tetragonal Tl2CdGeTe4 in I-42m / r²SCAN+rVV10 / CBM effective mass: 0.24 m_e
trigonal CaCd2Sb2 in P-3m1 / PBEsol / volume: 27.9 Å³/atom [experiment: volume = 28.44 Å³/atom (diffraction)]
orthorhombic ScHfF7 in Cmmm, element: F, temperature: 800, vacancies: 0 / PET-MAD corrected by r²SCAN, by classical dynamics / log₁₀ σ_F (ionic, 800 K, perfect crystal, value or upper limit): -1.37 log₁₀ of S/cm
monoclinic LiSbSe2 (010) surface in P21/m, 14.4 Å film / HSE06@PBE / surface electron affinity (EA): 4.48 eV
γ-FeO(OH) in Cmc21 / r²SCAN+U+rVV10 / maximum local moment m_max: 3.96 Bohr magnetons / saturation magnetization: 0.00 T / energy by which FM order is favored over the best competing order: -103 meV per magnetic atom [experiment: FeO(OH) (α (goethite), Pnma): ordered moment = 4 μB (for Fe); FeO(OH) (α, goethite, Pnma): saturation magnetisation = 0.0025 T (298 K, approximate, weak ferromagnetism of antiferromagnet)]
trigonal HfWCN in P3m1 / PBEsol / lowest zone-centre optic mode frequency (negative when imaginary): 125.5 cm-1
TaMo in Pm-3m, on the lattice of WMo / PBEsol / D(E) averaged from about 0.2 eV below to about 0.2 eV above EF: 0.523 states/eV per atom / shear modulus (VRH average): 109.1 GPa / Young's modulus (Voigt–Reuss–Hill average): 292.2 GPa / single-crystal elastic constant C11: 490.4 GPa / single-crystal elastic constant C12: 209.1 GPa / single-crystal elastic constant C44: 92.00 GPa
tetragonal Ca4LaSbTe4 in I4/m / HSE06 under pressure (with r²SCAN's cells and pressures) / HSE06 volume deformation potential of the minimum direct band gap: 2.56 eV
trigonal ordered In0.5Al0.5N in P3m1 / PBEsol / shear modulus (VRH average): 75.99 GPa / Young's modulus (Voigt–Reuss–Hill average): 197.2 GPa / single-crystal elastic constant C11: 263.8 GPa / single-crystal elastic constant C12: 109.5 GPa / single-crystal elastic constant C13: 96.18 GPa
cubic LiRhAl2 in Fm-3m / PBEsol / single-crystal elastic constant C44: 104.2 GPa / Poisson's ratio from the Hill-averaged bulk and shear moduli: 0.285 / longitudinal sound speed in the polycrystalline material: 6.501 km/s / shear sound speed (polycrystalline): 3.564 km/s / θD^el: 498.3 K
Ag3O in P-31m / linear response in r²SCAN / electron-phonon mass enhancement parameter λ: 0.14
tetragonal MgIn2Te3 in I4/mmm, wavelength: 700, thickness: 10 / r²SCAN+rVV10, for the best-conducting or the mean polarisation / lowest plasmon resonance energy (max-conductivity or avg. polarization): 1.59 eV